Formula; Space group; System; experiment; Functional; Average volume per atom [A^3/atom]
RbAlTe2O8; P-1; -; -; DFT-r2SCAN; 14.8
InN; -; -; volume = 15.39 Å³/atom (diffraction); DFT-PBE; 16.0
A15 Nb3Pb; Pm-3n; -; volume = 18.30 Å³/atom (diffraction); DFT-r2SCAN; 19.1
MnFeO2(OH)2; Fdd2; -; -; DFT-r2SCAN; 8.3
AgCuSn3; P3m1; -; -; DFT-PBEsol; 22.2
Zn2H3(BF4); Cm; -; -; HSE06+D3; 11.8
Ge; -; under 1 GPa; Ge (Fd-3m) at ambient pressure: volume = 22.64 Å³/atom (298 K, diffraction); GFN1-xTB (tight binding); 24.0
YMnO4; I41/amd; -; -; DFT-PBE; 13.4
CaY2Ge; R-3m; -; -; DFT-r2SCAN; 35.2
Zr7Ta5Si6; P-4m2; -; -; DFT-PBE; 18.5
(PCl3)(POBr3); P-1; -; -; r2SCAN+D4; 28.9
wurtzite BP; -; under biaxial strain of -1% in the (0001) plane; unstrained BP (F-43m): volume = 11.77 Å³/atom (diffraction); DFT-PBEsol; 11.3